Ca5S4Se (C2/m, No. 12), (010) facet, 8.0-Å-thick slab | HSE06 hybrid DFT | mean nearest-neighbour (NN) spacing 2.740 Å | height difference between the highest and lowest nuclei in the film 6.443 Å | closest atom–atom distance 2.709 Å
ScAgSe2 (P-3m1, No. 164), (10-10) facet, 10.0-Å-thick slab | MVS | theoretical minimum direct band gap 1.264 eV
Sr2PdCu4Ga3 (P-4m2, No. 115) | r2SCAN meta-GGA | bare conduction-electron plasma energy Ep 5.13 eV | unscreened plasma energy (minimum over polarisation directions) 3.95 eV | lowest bulk plasmon energy 12.12 eV | −Re(ε)/Im(ε) at a wavelength of 633 nm 0.76 | solar absorptance of an opaque sample 29 % | fraction of daylight transmitted by a 10-nm-thick film 34 %
C3H4EuN4O3 (P21/c, No. 14) | r²SCAN+rVV10 | electric field gradient Vzz at Eu -9.42 ×10²¹ V/m² | Eu quadrupolar asymmetry parameter ηQ 0.82 | magnitude of the Eu quadrupole coupling constant 206 MHz | maximum europium nuclear quadrupole resonance (NQR) frequency 56.0 MHz
CaLa2IrO6 (P21/c) | HSE06 hybrid DFT | magnitude of the largest Ir magnetic moment within atomic spheres 0.53 Bohr magnetons
YAg3Te3 (R-3, No. 148) | r²SCAN+rVV10 shifted to the HSE06 gap | static refractive index n(0) 3.11 | ε_inf 9.70 | index of refraction at 589 nm 3.81 | double refraction at long wavelengths 0.172 | birefringence (λ = 589 nm) 0.476 | direct optical absorption onset E_onset at 1 μm⁻¹ 2.00 eV
In2Ga2PSb3 (Cm, No. 8), under 4.5 GPa | r2SCAN meta-GGA | V/N 27.5 Å^3/atom
CrMnCoGa (F-43m, No. 216) | r2SCAN meta-GGA | absorptive part of the interband relative permittivity at 0.5 eV 14 | absorptive part of the interband relative permittivity at 0.75 eV 4.2 | absorptive part of the interband relative permittivity at 1 eV 5.6 | absorptive part of the interband relative permittivity at 1.25 eV 11 | absorptive part of the interband relative permittivity at 1.5 eV 16 | absorptive part of the interband relative permittivity at 2 eV 17
hexagonal GaN(10-10) grown on SrO2(001) | r²SCAN+rVV10 | work of separation 0.82 J m-2 | shortest interfacial contact distance 1.98 Å | interface dipole 1.61 eV
La8CoPt2 (C2/m) | r2SCAN meta-GGA | La–Co nearest-neighbor distance 2.65 Å | La–Pt nearest-neighbor distance 2.98 Å
K2NaInP2 (Ibam, No. 72) | r²SCAN+rVV10 | m*_DOS (electrons) 0.20 m_e | electron effective density of states (Nc) at 300 K 2.2e+18 per cm³ | E_CB2 − E_CB1 0.43 eV | mh* 1.4 m_e | mh* (DOS) 2.9 m_e | valence band effective density of states Nv at 300 K 1.2e+20 per cm³
Ac2Cu2O5 (C2/m, No. 12) | r2SCAN meta-GGA | effective mass of electrons along the crystallographic b axis 2.9 m_e | me* at 13° from c 8.8 m_e | effective mass of conduction electrons along a direction inclined 13° to the reciprocal lattice vector a* 39 m_e
Y4NiRh3 (Pmmm, No. 47) | r2SCAN meta-GGA | electric field gradient Vzz at Ni 0.35 ×10²¹ V/m² | Ni quadrupolar asymmetry parameter ηQ 0.21 | magnitude of the Ni quadrupole coupling constant 1.39 MHz | maximum nickel nuclear quadrupole resonance (NQR) frequency 0.699 MHz
P63mc ZnO(11-20) on R-3m Ba3V2O8(0001) | r²SCAN+rVV10 | work of separation 0.805 J m-2 | shortest interfacial contact distance 2.03 Å | interface dipole 2.61 eV
FeCo6Ga3 (P21/m) | r2SCAN meta-GGA | plasma energy 4.43 eV | RMS Fermi velocity 5.73 ×10⁵ m/s | product of electrical resistivity ρ and carrier mean free path λ 16.8 ×10⁻¹⁶ Ω m² | plasma frequency along the direction where it is lowest 4.10 eV | largest intraband plasma frequency 4.74 eV | resistivity scaling figure of merit ρλ for the best axis 14.4 ×10⁻¹⁶ Ω m²
HfZrO4 (Pc, No. 7), Mg–La defect pair (MgHf–LaZr), modeled as an ordered alloy | HSE06 hybrid DFT (remark: the host may rearrange around La_Zr–Mg_Hf(-1)) | metastable (2-/-) charge transition level above the VBM 1.92 eV | metastable (2-/-) charge transition level below the CBM 3.66 eV
Fe2TiO5 (C2/c, No. 15), (100) facet, O-terminated, with Fe, O and TiO beneath | r²SCAN+U | occupied surface-state energy referenced to the valence band top 0.19 eV | azimuthally averaged tensile surface stress -0.4 N/m
SnZr2S2Se4 (C2, No. 5), at the lattice parameters of SnPt2S2Se4 | r²SCAN+D3(BJ) | softest optical mode frequency at q = 0 (negative if unstable) 45.55 cm^-1
KLi2PaBr8 (C2/m, No. 12) | r²SCAN+rVV10 | hole effective mass along the b axis 1.7 m_e | a-axis hole mass mh,a 4.1 m_e
FePd(001) grown on Cu(110), coincidence cell 3 | r²SCAN+rVV10 | work of separation 3.48 J m-2 | shortest interfacial contact distance 2.37 Å | contact potential -0.0866 eV
gamma-GeSe | r²SCAN+rVV10 (remark: without LO-TO splitting) | maximum zone-center phonon frequency (no LO-TO splitting) 259 cm^-1 [experiment: highest zone-centre phonon 269 cm⁻¹ (gamma, hexagonal layered, Raman spectroscopy)]
FrH2Cl (Pmmn, No. 59) | r²SCAN+rVV10 shifted to the HSE06 gap | static refractive index n(0) 1.61 | ε_inf 2.60 | index of refraction at 589 nm 1.63 | double refraction at long wavelengths 0.035 | birefringence (λ = 589 nm) 0.037 | Abbe number (νd) 47
BaCu2GeS4 (P3121, No. 152) | r2SCAN meta-GGA | E_form -0.97 eV/atom
LaTiTe3 (C2/m, No. 12) | r²SCAN+rVV10 | E_form -1.33 eV/atom
Ta11WSi24 (C2), (111) surface | r2SCAN meta-GGA | surface energy 2.07 J m-2
Sr3MgSi2O8 (P-3m1, No. 164) | r2SCAN meta-GGA | bulk modulus B0 111 GPa
SrBiSe2F (P4/nmm, No. 129), missing Se atom (VSe), direct coordinates 0.25 0.25 0.81, Wyckoff symbol 2c | DD-RSH-CAM (remark: further charges may be stable; By its imaginary polar vibration the perfect crystal would distort at 0 K, and these numbers are for the undistorted form) | (+/2+) charge transition level above the VBM 0.93 eV | (+/2+) charge transition level below the CBM 0.00 eV | (0/+) charge transition level above the VBM 0.93 eV | (0/+) charge transition level below the CBM 0.00 eV
MgNiAl (Pnma, No. 62) | r2SCAN meta-GGA | Ni 3d orbital occupancy per atom 9.0 | EF-referenced center of mass of the occupied Ni 3d partial DOS -1.95 eV | Al 3p orbital occupancy per atom 2.8 | EF-referenced center of mass of the occupied Al 3p partial DOS -3.34 eV
C4H8N2O2Se (P-1), -3% uniaxial strain along [010] | HSE06+D3 | V/N 9.8 Å^3/atom
BaSrCaMgSi2O8 (P3m1) | r2SCAN meta-GGA | maximum electronic contribution to the Pockels coefficient 0.09 pm/V
ScSbSe (P4/nmm, No. 129) | r2SCAN meta-GGA | DOS(EF) (with SOC) 0.40 per eV per atom
LaRh3Sn2 (Imma, No. 74), Sn-119 Mossbauer data | r2SCAN meta-GGA | Sn isomer shift δ (vs. CaSnO3 or SnO2) 1.55 mm/s | Sn quadrupole splitting 1.11 mm/s | electric field gradient Vzz at Sn -12.8 ×10²¹ V/m² | Sn quadrupolar asymmetry parameter ηQ 0.51